Simulation summary

Mg1 S1 Se1 Zn1 (Pmm2, no. 25), (010) in-plane biaxial strain of +2.4%
functional: PW91
V/N: 24.6 Å3/atom

Lu1 Na5 O16 W4 (P2/m, no. 10)
functional: DFT-r2SCAN
V/N: 14.5 Å3/atom
experimental value: Lu1 Na5 O16 W4 (I41/a): volume = 14.07 Å³/atom (300 K, diffraction)

tetragonal lithium metaborate
functional: DFT-PBEsol
V/N: 7.2 Å3/atom
experimental value: LiBO2 (P21/c): volume = 9.26 Å³/atom (diffraction)

C4 Ti3 W1 (P4/mmm, no. 123)
functional: DFT-r2SCAN
net magnetization: 0.00 μB per atom

B4 Ga1 Nb2 Ta1 (P-6m2, no. 187)
functional: DFT-r2SCAN
calculated density: 8.87 g/cc
cohesive energy: 6.76 eV atom⁻¹
DOS at EF: 0.337 per eV per atom

chalcopyrite TlCuSe2
functional: DFT-PBE
calculated density: 6.62 g/cc
E_hull (compound itself excluded from the hull): -5 meV per atom
cohesive energy: 2.93 eV atom⁻¹
DOS at EF: 0.09 per eV per atom
experimental value: density = 7.08 g/cm³ (chalcopyrite)

As1 O6 Ru1 V1 (P42nm, no. 102)
functional: DFT-r2SCAN
calculated energy band gap: 0.00 eV

B1 zinc oxide
functional: DFT-HSE06
calculated energy band gap: 2.65 eV
experimental value: ZnO (P63mc): band gap = 3.37 eV (300 K)

CaMgSi (Pnma)
functional: DFT-r2SCAN
V/N: 22.7 Å3/atom
experimental value: volume = 22.68 Å³/atom (100 K, diffraction)

ThPtP (P-6m2)
functional: DFT-PBEsol
V/N: 19.8 Å3/atom

cubic boron phosphide
functional: GW (G0W0 from PBE)
calculated energy band gap: 1.91 eV
experimental value: band gap = 2.1 eV

Ba1 Cu1 Te3 Y1 (Cmcm, no. 63)
functional: DFT-HSE06
V/N: 31.5 Å3/atom
experimental value: volume = 30.44 Å³/atom (diffraction)

Au1 O2 Y1 (P63/mmc, no. 194), at the lattice parameters of ScAuO2
functional: GW (G0W0 from PBE)
calculated direct band gap: 2.659 eV

MnTiCl5 (I41/a)
functional: r2SCAN+U
calculated density: 2.61 g/cc
E_hull (compound itself excluded from the hull): 13 meV per atom

Nb1 Pt2 Sn2 (R3m, no. 160)
functional: DFT-r2SCAN
calculated density: 10.09 g/cc
cohesive energy: 5.20 eV atom⁻¹
DOS at EF: 0.67 per eV per atom

Ga9 Ir2 Np3 (Imm2, no. 44)
functional: DFT-r2SCAN
calculated density: 10.87 g/cc
E_hull (compound itself excluded from the hull): 42 meV per atom
cohesive energy: 4.34 eV atom⁻¹
DOS at EF: 0.34 per eV per atom